Calculated properties

Task: estimate the r²SCAN result for Hf2CuAl (Amm2).
Answer: ρλ along the worst axis 19.8 ×10⁻¹⁶ Ω m²

Q: What does r2SCAN+rVV10 give for a random alloy of Pt0.857W0.143Se2 (P-3m1)?
A: The formation energy per atom is -0.40 eV/atom.

Task: estimate the PET-OMat-S (machine-learned potential) result for Ba2CaSnTe4 (P2/m).
Answer: lowest ω_opt(Γ) (< 0 if imaginary) 39.02 cm-1

Task: estimate the GGA-PBEsol result for Ba2OsH6 (Fm-3m).
Answer: volume per atom 14.1 Å3/atom

Task: estimate the r²SCAN result for Hf2Cu3Ag (P4mm).
Answer: average partial charge on hafnium by Bader partitioning 1.41 e, average partial charge on copper by Bader partitioning -0.68 e and average partial charge on silver by Bader partitioning -0.79 e

Task: estimate the HSE result for MgZrO3 (R-3) (temperature: 300, grain: 20).
Answer: largest principal value of the lattice thermal conductivity tensor at 300 K (HSE06, phonon BTE) 8.78 W/(m·K), mean phonon thermal conductivity κph at 300 K for isotopically pure material (Boltzmann transport, HSE06) 8.75 W/(m·K), proportion of heat-carrying phonon scattering due to 4-phonon interactions at 300 K (Peierls-Boltzmann equation, HSE06 hybrid functional) 5.0 %, phonon mean free path at 50% cumulative lattice thermal conductivity at 300 K (BTE, HSE06) 57.5 nm, lattice thermal conductivity κa at 300 K (Boltzmann transport, HSE06 hybrid functional) 8.56 W/(m·K) and κph,b (300 K, HSE06 BTE) 8.56 W/(m·K)

Task: estimate the r2SCAN with HSE06 band edges result for Ti_i in orthorhombic Y2TiO5 (remark: further charges may be stable).
Answer: (4+/3+) level relative to the valence band maximum 2.54 eV, (4+/3+) level's depth below the conduction band minimum 2.64 eV, (3+/2+) level relative to the valence band maximum 3.22 eV, (3+/2+) level's depth below the conduction band minimum 1.97 eV, (2+/+) level relative to the valence band maximum 3.90 eV and (2+/+) level's depth below the conduction band minimum 1.29 eV

Q: What does r²SCAN give for Pd12CuZn3 (P4/mmm)?
A: The minimum Pd–Cu interatomic distance is 2.72 Å, the smallest palladium–palladium separation d_min is 2.72 Å and the minimum Pd–Zn interatomic distance is 2.73 Å.

Q: What does rev-vdW-DF2 give for HfSn2S4Se2 (P-3m1)?
A: The volume per atom is 23.8 Å3/atom.

Task: estimate the r2SCAN+rVV10 result for RhI3 (C2/m).
Answer: G-modulus 12.7 GPa, E 31.9 GPa, Poisson ratio 0.26, ρ_calc 6.17 g/cm³, incompressibility K 19.8 GPa and universal anisotropy index A^U 1.8
Experiment gives RhI3 (C2/m) a density of 6.4 g/cm³ (monoclinic, 298 K).

Q: What does r²SCAN give for the (001) surface of Ta5Pd2 (I4/mmm)?
A: The adsorption energy of intact CH4 (r²SCAN) is -0.08 eV.

Q: What does r²SCAN give for Sr2Ca6P (Fm-3m)?
A: The Sr-4d N(EF) per eV per Sr atom is 0.82, the Ca-3d N(EF) per eV per Ca atom is 0.41 and the P-3p N(EF) per eV per P atom is 0.13.

Task: estimate the GGA-PBEsol result for SmNiTl (P-62m) (remark: 4f moments left out).
Answer: net magnetization 0.00 μB/atom

Task: estimate the r²SCAN result for V5MoMn4 (P4/mmm).
Answer: ρλ along the worst axis 130 ×10⁻¹⁶ Ω m²

Task: estimate the HSE result for GeTa2O6 (Cc).
Answer: high-frequency dielectric constant ε∞ 4.91, refractive index (RI) 2.22, n_max − n_min 0.113, reflectance R (hν < Eg) 0.143 and clamped-ion polarisability 15.4 Å³ per formula unit

Task: estimate the a model fitted to full electron-phonon transport (PBEsol, on bands fitted to HSE06's) result for Zn3BeO4 (I-42m).
Answer: highest direction-averaged electron power factor (PF), modelled by a fit to full matrix elements 4.6 μW/(cm K²)

Q: What does r²SCAN give for Zr7O8N4 (P-1)?
A: The minimum Zr–N interatomic distance is 2.06 Å and the minimum Zr–O interatomic distance is 2.07 Å.

Task: estimate the r2SCAN+rVV10 result for Cd4AsTe2I (I-42m).
Answer: minimum Cd–As interatomic distance 2.56 Å, minimum Cd–Te interatomic distance 2.82 Å and minimum Cd–I interatomic distance 3.06 Å

Task: estimate the r2SCAN+rVV10 shifted to the HSE06 gap result for C10H6F4I2N2S (P-1).
Answer: E_onset (direct absorption, α = 1/μm) 3.17 eV, theoretical absorption onset relative to the band gap 0.01 eV, E_onset (direct absorption, α = 10/μm) 3.34 eV, direct optical absorption coefficient α at λ = 589 nm 0.00 per μm and limiting efficiency of a 0.5-micrometre-thick solar cell based on the direct absorption spectrum 2.9 %

Task: estimate the HSE result for double perovskite Ca3WO6 ((100) biaxial strain, ε = +1.5%).
Answer: theoretical band gap 4.70 eV
Experiment gives unstrained Ca3WO6 (P21/c) a band gap of 3.6 eV (powder, diffuse reflectance).

Task: estimate the r2SCAN+rVV10 result for Pd2PtSe6 (C2/m).
Answer: average partial charge on palladium by Bader partitioning 0.32 e, average partial charge on platinum by Bader partitioning 0.18 e and average partial charge on selenium by Bader partitioning -0.14 e

Task: estimate the HSE result for MoO2 (Pnma).
Answer: volume per atom 10.7 Å3/atom
In the lab, MoO2 (P21/c) shows a volume of 10.83 Å³/atom (diffraction).

Task: estimate the r2SCAN with HSE06 band edges result for N_O in YBiO3 (R3c) (remark: further charges may be stable).
Answer: (3+/+) level relative to the valence band maximum 1.09 eV, (3+/+) level's depth below the conduction band minimum 3.21 eV, (+/0) level relative to the valence band maximum 1.27 eV, donor ionization energy (+/0) 3.03 eV, acceptor ionization energy (0/-) 1.30 eV and (0/-) level's depth below the conduction band minimum 3.00 eV

Q: What does r2SCAN shifted to the HSE06 gap give for SrZnPoO (P63mc)?
A: The refractive index at 589 nm (E ⊥ c) is 2.97 and the index of refraction along c at a wavelength of 589 nm is 2.47.